{"compound": "HfZr2S3Se3", "space_group": "P3m1", "method": "MN12-SX", "calculated Eg^dir [eV]": 2.189}
{"compound": "BaIn2Ir4Sn4", "space_group": "I-42m", "method": "HSE06", "calculated Eg^dir [eV]": 0.605}
{"compound": "Cs2Se5", "space_group": "C2/m", "system": "fixed Cs2Te5 cell", "method": "HSE06", "calculated Eg^dir [eV]": 1.278}
{"compound": "ordered Ba0.8Sr0.2O", "space_group": "I4/m", "method": "HSE06", "calculated Eg^dir [eV]": 3.470, "mh* (harmonic average over directions) [m_e]": 0.937}
{"compound": "ordered HgPbS0.5Se1.5", "space_group": "P3m1", "method": "M05-2X", "calculated Eg^dir [eV]": 3.279}
{"compound": "HgSe", "space_group": "P3221", "system": "-2.25% axial strain in the [1-100] direction", "method": "MGGAC", "calculated Eg^dir [eV]": 1.931, "experimental value": "unstrained HgSe (F-43m): band gap 0.0 eV (zero-gap material)"}
{"compound": "Ga7AlSe5S3", "space_group": "P3m1", "system": "+2.25% biaxial strain in the (0001) plane, other dimensions held", "method": "HSE06+D3", "calculated Eg^dir [eV]": 1.800, "E(ε) − E(0) [meV/atom]": 9.464, "⟨σ∥⟩ (tension positive) [GPa]": 2.600}
{"compound": "ordered ZnS0.5Te0.5", "space_group": "I-42d", "method": "GW (G0W0 from r2SCAN)", "calculated Eg^dir [eV]": 2.831}
{"compound": "ordered In0.6Ga0.4P0.2Sb0.8", "space_group": "R3m", "system": "(11-20) surface plane, slab thickness = 8.8 Å", "method": "HSEsol", "calculated Eg^dir [eV]": 1.289}
{"compound": "CdBeSe2", "space_group": "I-42d", "method": "AK13", "calculated Eg^dir [eV]": 3.203}
{"compound": "Mg2Pb3S5", "space_group": "R-3m", "system": "-1% axial strain in the [1-100] direction", "method": "PBEsol0", "calculated Eg^dir [eV]": 1.816, "E(ε) − E(0) [meV/atom]": 0.521, "σ (uniaxial, tension positive) [GPa]": -0.750}
{"compound": "MgZn5S6", "space_group": "C222", "system": "-3% axial strain along [001] at fixed cross-section", "method": "evGW0@PBEsol", "calculated Eg^dir [eV]": 3.816, "median energy of optical excitations [eV]": 7.942}
{"compound": "SrCa5O6", "space_group": "C2/m", "method": "HSE06", "calculated Eg^dir [eV]": 5.480}
{"compound": "BaCaAl4Se4Te4", "space_group": "C222", "method": "HSE12", "calculated Eg^dir [eV]": 3.594, "median energy of optical excitations [eV]": 6.300}
{"compound": "Ga6AlP6As", "space_group": "R3m", "system": "under 1 GPa", "method": "HSE06", "calculated Eg^dir [eV]": 2.316}
{"compound": "Cu2ZnSiS2Se2", "space_group": "Fmm2", "system": "under 4 GPa", "method": "revM06", "calculated Eg^dir [eV]": 3.850}
{"compound": "Po2Bi2S", "system": "sheet, two layers, turned 180°, Po over Po", "method": "r2SCAN+D3(BJ)", "calculated Eg^dir [eV]": 0.955}
{"compound": "SnMgSe2", "space_group": "P63mc", "system": "+1.6% axial strain in the [1-100] direction", "method": "HSE06", "calculated Eg^dir [eV]": 2.054}
{"compound": "ordered Cd0.125Hg0.5Zn0.375Te", "space_group": "P3m1", "method": "HSE12s", "calculated Eg^dir [eV]": 0.692}
{"compound": "ordered Mg0.5Cd0.5SnPAs", "space_group": "P1", "system": "-1.5% axial strain in the [100] direction", "method": "PBEsol", "calculated Eg^dir [eV]": 0.462}
{"compound": "BaMg3O4", "space_group": "Cmmm", "method": "HSE06", "calculated Eg^dir [eV]": 3.862}
{"compound": "AgAuZnSiS4", "space_group": "I-4", "method": "GW (G0W0 from HSE06)", "calculated Eg^dir [eV]": 2.180}
{"compound": "ordered LiTe0.5S1.5", "space_group": "P21/c", "system": "(001) surface plane, slab thickness = 7.7 Å", "method": "PBEsol", "calculated Eg^dir [eV]": 1.196, "experimental value": "bulk LiTe0.5S1.5 (P21/c): band gap 1.95 eV (powder, diffuse reflectance)"}
{"compound": "Zn3Hg4STe6", "space_group": "R3m", "method": "HSE06", "calculated Eg^dir [eV]": 0.423}
{"compound": "rhombohedral Al4C3", "space_group": "R-3m", "system": "+2.25% shear strain between [0001] and [11-20]", "method": "DD-RSH-CAM", "calculated Eg^dir [eV]": 3.018}
{"compound": "HfPt2Se3Te3", "space_group": "Cm", "system": "sheet, 2 layers", "method": "HSE06+D3(BJ)", "calculated Eg^dir [eV]": 0.914}
{"compound": "stibnite Sb2S3", "space_group": "Pnma", "system": "-1.5% uniaxial strain along [001]", "method": "HSE06+D3(BJ)", "calculated Eg^dir [eV]": 1.920, "experimental value": "unstrained Sb2S3 (Pnma): smallest direct gap 1.72 eV (single crystal, direct, optical absorption)"}
{"compound": "RbLiSnCl6", "space_group": "P312", "system": "under 1 GPa", "method": "HISS", "calculated Eg^dir [eV]": 5.173}
{"compound": "BaAu2GeTe4", "space_group": "I222", "system": "(010) surface plane, slab thickness = 15.9 Å", "method": "r2SCAN", "calculated Eg^dir [eV]": 0.641}
{"compound": "PbBPO5", "space_group": "P3121", "system": "under 1.5 GPa", "method": "MS-B86bl", "calculated Eg^dir [eV]": 4.907}
{"compound": "In5P3Sb2", "space_group": "C2", "system": "(100) surface, 14.5 Å film", "method": "HSE06", "calculated Eg^dir [eV]": 1.443}
{"compound": "HfIrBi", "space_group": "F-43m", "system": "fixed HfCoBi cell", "method": "PBEsol", "calculated Eg^dir [eV]": 0.690}